Crystal; Symmetry; System; Method; Remark; Result; observed
Na2SbO(OH)5; P-1; -; HSE; -; "computed E_g (direct) 5.39 eV; computed SOC-corrected band gap 5.27 eV; computed lowest direct bandgap including spin-orbit interaction 5.39 eV"; -
MnAu2Zn6; No. 12; -; r²SCAN; -; "plasma frequency ω_p 5.52 eV; v_F,rms 7.61 ×10⁵ m/s; ρλ 13.3 ×10⁻¹⁶ Ω m²; minimum plasma frequency 4.30 eV; largest intraband plasma frequency 6.44 eV; ρλ along the most favorable axis 10.3 ×10⁻¹⁶ Ω m²"; -
Cs2LiHfSb2; Ibam; -; r2SCAN+rVV10; -; "average net Bader charge per Cs atom 0.68 e; average net Bader charge per Li atom 0.87 e; average net Bader charge per Hf atom 1.29 e; average net Bader charge per Sb atom -1.76 e"; -
AgAlTeSe; No. 24; fluorine-for-selenium substitution; r2SCAN+rVV10 with HSE06 band edges; -; PL FWHM (300 K, electron capture, initial charge 0) 0.33 eV; -
AgCuF3; No. 14; -; r²SCAN; -; "elastic stiffness constant C11 98.8 GPa; elastic stiffness constant C12 52.2 GPa; elastic stiffness constant C13 65.2 GPa; elastic stiffness constant C22 82.5 GPa; elastic stiffness constant C23 62.8 GPa; elastic stiffness constant C33 129 GPa"; -
Y4N3; No. 166; -; r2SCAN+D4; -; "sliding energy barrier 8.10 meV/Å^2; sliding energy barrier (higher value if there are two interlayer gaps) 8.10 meV/Å^2"; -
disilver selenide; No. 63; -; r²SCAN; -; r2SCAN E_g w/o SOC 0.90 eV; Ag2Se (P212121): band gap = 0.2 eV (polycrystal)
Fm-3m PbS (111) deposited on P63mc CdS (0001)A; -; -; r2SCAN+rVV10; this method missed its lab check; "valence band offset (film relative to the substrate) 1.49 eV; conduction band offset (film relative to the substrate) 0.14 eV"; -
Sr6Ag5Zn; Cmmm; -; r²SCAN; -; "unscreened free-electron (Drude) plasma energy 4.72 eV; minimum unscreened ħω_p over polarizations 4.62 eV; energy of the lowest plasmon mode 4.29 eV; width of the transparent region above the plasmon frequency 0.00 eV; −Re(ε)/Im(ε) at a wavelength of 633 nm 0.18; solar absorptance of an opaque sample 38 %"; -
LiPu4Ir3; No. 229; -; r²SCAN; -; bulk modulus 109 GPa; -
I4/mmm MoSi2 (001) on R-3 MgPdF6 (01-12); -; -; r2SCAN+rVV10; -; "shortest film–substrate distance 1.61 angstrom; interfacial dipole -2.75 eV"; -
LiCaN; No. 62; hydrogen interstitial defect; the study of a defect in HSE06 (with r2SCAN+rVV10's lattice and size correction); -; "defect acceptor ionization energy E_A − E_V calculated with HSE06 1.91 eV; distance of the deepest charge transition level from the closer band edge, calculated with HSE06 0.53 eV; interstitial H donor level below the CBM (HSE06) 0.53 eV; HSE06 formation energy of H_i⁺ at the VBM (H2 gas reference) -1.09 eV"; -